Simulation summary

| Compound | Space group | System | observed | Theory | Mean atomic volume [Å^3/atom] |
|---|---|---|---|---|---|
| cubic lithium zinc antimonide | - | - | - | r²SCAN+rVV10 | 20 |
| Bi2AlI5 | No. 12 | - | - | r²SCAN+D4 | 43 |
| SrZnI4 | No. 88 | - | - | HSEsol | 37 |
| zinc blende silicon carbide | - | -2.4% uniaxial strain parallel to [110] | unstrained SiC (F-43m): volume = 10.35 Å³/atom (diffraction) | optB88-vdW | 10 |
| CuNi4O5 | Cmcm | - | - | r²SCAN+rVV10 | 9 |
| Co2TeO6 | No. 162 | - | - | r2SCAN meta-GGA | 9 |
| Hf6PbSn | No. 200 | - | - | DFT (PBEsol) | 21 |
| Cs2SiCl6 | No. 225 | - | - | r2SCAN meta-GGA | 30 |